DFT results

Calculations on tetragonal Mg4VPt5 [P4/mmm, tetragonal] with r2SCAN + SOC yield a magnetocrystalline anisotropy energy per unit volume of -0.95 MJ/m³ and a MAE of -0.91 meV per magnetic atom.

Calculations on V14MoRh [P4/mmm] with DFT (r2SCAN) yield a mean Bader basin volume V_Bader of V of 12.5 Å3, a mean Bader basin volume V_Bader of Mo of 18.9 Å3 and a mean Bader basin volume V_Bader of Rh of 20.1 Å3.

Calculations on tetragonal Sc4TaRu5 [P4/mmm, tetragonal] with DFT (r2SCAN) yield a PDOS(EF) of scandium 3d orbitals per eV per atom of Sc of 0.38, a PDOS(EF) of tantalum 5d orbitals per eV per atom of Ta of 0.25 and a PDOS(EF) of ruthenium 4d orbitals per eV per atom of Ru of 0.37.

With r2SCAN+rVV10, we obtain for triclinic AcInSn2Br8 [P-1, triclinic] an energy above the convex hull of 100 meV per atom, an E_coh of 3.35 eV/atom, a crystallographic density Dx of 4.56 g/cm^3 and a spin-orbit-corrected formation energy per atom of -1.232 eV/atom.

With r2SCAN's bands fitted to HSE06's (with spin-orbit coupling), we obtain for monoclinic Tl4Si2Te5Se [P21, monoclinic] (temperature: 600, bands: hse06, carriers: electrons, doping: 19) a HSE06+SOC band gap of the bands used of 0.83 eV.

With PET-OMat-S (machine-learned potential), we obtain for trigonal TaNb3RuN5 [P3m1, trigonal] a cell volume per atom of 11 A^3/atom.

With DFT (PBEsol), we obtain for orthorhombic ordered Hf0.2Ti0.8N [Immm, orthorhombic] a DOS within ~0.2 eV of EF of 0.396 states/eV per atom.

Calculations on a PtSn2(111) [Fm-3m]/CaMg2N2(0001) [P-3m1] stack with r2SCAN+rVV10 (remark: this method failed a lab check: work of separation) yield an interfacial work of separation of 0.816 J m⁻².

With RPBE, we obtain for a (210)-oriented orthorhombic MoFeSi surface [Pnma, orthorhombic] (remark: relaxed again to a b axis 9% longer than its try's) a RPBE adsorption energy of N of -1.16 eV.

With DFT (r2SCAN), we obtain for La3Zn4Ge2 [C2/m] a real part of the dielectric function at 633 nm of 3.4 and an ε2 at 633 nm of 19.

With hybrid DFT (HSE06), we obtain for NaV2O5 [Pmmn] a calculated bandgap energy of 1.6 eV. Experiment gives NaV2O5 (Pmmn) an optical gap of 0.9 eV (single crystal, 300 K, ellipsometry).

Calculations on Sr3GeTe4 [Pmn21] with r2SCAN+rVV10 yield a ratio of bulk to shear moduli (K/G) of 1.82, a P-wave velocity VP of 3.45 km/s, a vt of 1.94 km/s, an average sound velocity of 2.16 km/s, a Debye characteristic temperature of 195 K and a lower limit of lattice thermal conductivity of 0.38 W/mK.

Calculations on Rb2K3PuO6 [C2/m] with r2SCAN+U yield a modulus of the Pu atomic spin moment with SO coupling of 1.18 μB and a total spin moment M_spin with spin–orbit coupling (SOC) of 0.97 μB per formula unit.

With DFT (r2SCAN), we obtain for vanadium-site platinum (Pt(V)) in rhombohedral barium orthovanadate (Ba3V2O8) [R-3m, rhombohedral] (1-in-4 replacement) a net μ_spin per cell of 1 μB and a maximum local spin moment of 0.324 μB.

Calculations on monoclinic Al2SeS2 [C2/m, monoclinic] with r2SCAN+rVV10 yield a m*_DOS,h of 1.9 m_e, an effective valence band density of states (300 K) of 6.3e+19 per cm³ and an energy separation ΔE to the next valence band of 0.40 eV.

With DFT (r2SCAN), we obtain for a (100)-oriented cubic Zr4Ir2N surface [Fd-3m, cubic] (terminated by half a layer of Zr over Zr) an outward displacement of the outermost Zr atoms relative to the slab centre of -0.36 Å.